First-principles data

GGA-PBEsol gives a (101)-oriented surface of PoGa<sub>2</sub>Se<sub>4</sub> in I4/m (slab thickness = 9.7 Å) a calculated smallest direct gap of 1.465 eV. optB88-vdW gives Ge<sub>2</sub>H<sub>4</sub>O<sub>2</sub>SSe in Pc (under 3 GPa) a calculated smallest direct gap of 2.765 eV. r2SCANh gives delafossite AgAlO2 in R-3m a calculated smallest direct gap of 4.109 eV. M06-SX predicts that O1-nickel dioxide in P-3m1 (+0.8% [1-100] uniaxial strain) has a calculated smallest direct gap of 3.283 eV. DD-r2SCANH gives Sr2Hf3S8 in C2/m a calculated smallest direct gap of 3.217 eV. HISS gives Sr<sub>3</sub>Bi<sub>2</sub>Se<sub>6</sub> in R-3m (-1.5% [1-100] uniaxial strain) a calculated smallest direct gap of 1.498 eV. GGA-PBEsol predicts that ZrMnCoGe in F-43m (in the unit cell of TiMnCoGe) (remark: doubtful: the gap is so narrow that the bands may be crossed or inverted) has a calculated smallest direct gap of 0.144 eV. DD-r2SCANH predicts that hexagonal boron nitride (+1.5% shear, axes [1-100] and [0001]) has a calculated smallest direct gap of 7.256 eV. When BN (hexagonal (h-BN), P63/mmc) is measured, the smallest direct gap is 6.45 eV (film, doped, 300 K, photocurrent excitation spectroscopy). DD-r2SCANH gives AgH<sub>2</sub>OCl in Pmma a calculated smallest direct gap of 4.326 eV and a median optical transition energy of 11.94 eV. HSE12s gives Y<sub>3</sub>TaO<sub>7</sub> in Cmcm (+6.75% shear, axes [001] and [100]) a calculated smallest direct gap of 5.276 eV. HSE predicts that LiO in C2/m has a calculated smallest direct gap of 5.267 eV. As measured, LiO (P63/mmc) has an optical gap of 3.0 eV (powder, 295 K, UV/Vis diffuse reflectance). PBE0 gives ordered SnS<sub>0.75</sub>Se<sub>0.25</sub> in Amm2 (under 3 GPa) a calculated smallest direct gap of 1.468 eV. Experiment gives SnS0.75Se0.25 (alloy, orthorhombic, Pnma) a smallest direct gap of 1.2 eV (film, UV-Vis transmission). HLE17 gives RbSnH in P2<sub>1</sub>/m a calculated smallest direct gap of 0.883 eV. OFR2 gives Cs<sub>5</sub>H<sub>3</sub>F<sub>2</sub> in C2/m a calculated smallest direct gap of 2.978 eV. HISS predicts that Sc<sub>5</sub>Al<sub>2</sub>N<sub>7</sub> in R-3m (under biaxial strain of +1.5% in the (0001) plane, other dimensions fixed) has a calculated smallest direct gap of 3.197 eV. evGW@r2SCAN predicts that CsKZn<sub>2</sub>P<sub>2</sub> in P-3m1 has a calculated smallest direct gap of 1.870 eV. HSE predicts that MgCdHgS3 in Cm has a calculated smallest direct gap of 2.135 eV. PBEsol+D3(BJ) predicts that In2SbPS6 in Pmn21 has a calculated smallest direct gap of 1.079 eV. r2SCAN0 gives Sr<sub>3</sub>La<sub>4</sub>O<sub>9</sub> in R32 (in the unit cell of Ba<sub>3</sub>La<sub>4</sub>O<sub>9</sub>) a calculated smallest direct gap of 5.365 eV. r²SCAN gives Ba<sub>2</sub>SrSO<sub>6</sub> in Fm-3m a calculated smallest direct gap of 4.269 eV. HSE predicts that Ca<sub>5</sub>MgS<sub>6</sub> in C2/m has a calculated smallest direct gap of 4.212 eV. BLYP predicts that Mg4HfGeO8 in F-43m has a calculated smallest direct gap of 3.015 eV. HSE predicts that Ag<sub>4</sub>Tl<sub>4</sub>S<sub>6</sub>TeSe in P1 (+1.2% [001] uniaxial strain) has a calculated smallest direct gap of 0.263 eV. r²SCAN gives In2TeSSe in Cc a calculated smallest direct gap of 1.877 eV.